- KCrClO3 (P21/c, 24 atoms per cell, 293 K, diffraction): conventional cell volume (experimental) 458.7 Å³
- GaNi (Pm-3m, Z = 1): conventional cell volume (experimental) 24.06 Å³
- PaN (Fm-3m, Z = 4): conventional cell volume (experimental) 128.8 Å³
- Hg2Cu2F6S (pyrochlore, Fd-3m, Z = 8): conventional cell volume (experimental) 1237 Å³
- C13H9N2 (P-1, Z = 2, 299 K, diffraction): conventional cell volume (experimental) 493.6 Å³
- Tc (P63/mmc, 2 atoms per cell): conventional cell volume (experimental) 28.52 Å³
- LaCoO3 (rhombohedral perovskite, R-3c, hexagonal axes, Z = 6, powder, from nitrate gel, fired at 600 C, XRD): conventional cell volume (experimental) 337.2 Å³
- Fe1.5Co0.5Nb (alloy, C14, P63/mmc, Z = 4, powder, XRD Rietveld): conventional cell volume (experimental) 157.1 Å³
- Li6MoN4 (fluorite-derived, P42/nmc, 22 atoms per cell): conventional cell volume (experimental) 219.3 Å³
- GdFe2 (MgCu2 type, Fd-3m, 24 atoms per cell): conventional cell volume (experimental) 404.2 Å³
- Y3FeB7 (Cmcm, 44 atoms per cell, diffraction): conventional cell volume (experimental) 510.1 Å³
- Hf3Al2 (Zr3Al2 type, P42/mnm, 20 atoms per cell): conventional cell volume (experimental) 392.1 Å³
- K2P3 (Fmmm, 40 atoms per cell, single crystal, 100 K, single-crystal X-ray diffraction): conventional cell volume (experimental) 1124 Å³
- Ba3V2O8 (R-3m, hexagonal axes, Z = 3, diffraction): conventional cell volume (experimental) 612.2 Å³
- BaAg2 (Imma, Z = 4, 293 K, diffraction): conventional cell volume (experimental) 335.9 Å³
- PrGa2 (C32, P6/mmm, Z = 1): conventional cell volume (experimental) 67.9 Å³
- SrWO4 (scheelite, I41/a, 24 atoms per cell, 623 K, X-ray powder diffraction): conventional cell volume (experimental) 354.5 Å³
- VAlNi2 (Fm-3m, Z = 4): conventional cell volume (experimental) 195.1 Å³
- C8H4Cl2CuN2S4 (C2/m, Z = 4, 298 K, diffraction): conventional cell volume (experimental) 1230 Å³
- Hg2PO3F (Ibam, 56 atoms per cell, 298 K, diffraction): conventional cell volume (experimental) 978.7 Å³
- ThN (Fm-3m, Z = 4, X-ray diffraction): conventional cell volume (experimental) 137.9 Å³
- Cr2CuO4 (I41/amd, Z = 4, 295 K, diffraction): conventional cell volume (experimental) 283.6 Å³
- Y3Al5O12 (Ia-3d, 160 atoms per cell, 293 K, diffraction): conventional cell volume (experimental) 1728 Å³
- SrCoO2.5 (brownmillerite, Ima2, Z = 8): conventional cell volume (experimental) 480.1 Å³
- SrS (rock-salt, Fm-3m, 8 atoms per cell): conventional cell volume (experimental) 216 Å³
- Cu6WSnS8 (kiddcreekite, cubic, F-43m, 64 atoms per cell): conventional cell volume (experimental) 1266 Å³
- NbReSi (hexagonal ZrNiAl-type, P-62m, 9 atoms per cell, 300 K, powder XRD): conventional cell volume (experimental) 136.3 Å³
- TlAsF6 (R-3, hexagonal axes, Z = 3, single crystal, 200 K, single-crystal X-ray diffraction): conventional cell volume (experimental) 374.7 Å³
- NiSb (NiAs type, P63/mmc, Z = 2, 298 K): conventional cell volume (experimental) 68.77 Å³
- Cs2TeO3 (P321, 12 atoms per cell): conventional cell volume (experimental) 318.3 Å³
- C5H4O2N4 (P-1, Z = 4, 295 K, diffraction): conventional cell volume (experimental) 683.9 Å³
- CsMgF3 (9L perovskite, BaRuO3 type, R-3m, hexagonal axes, Z = 9, metastable high-pressure form I): conventional cell volume (experimental) 727.2 Å³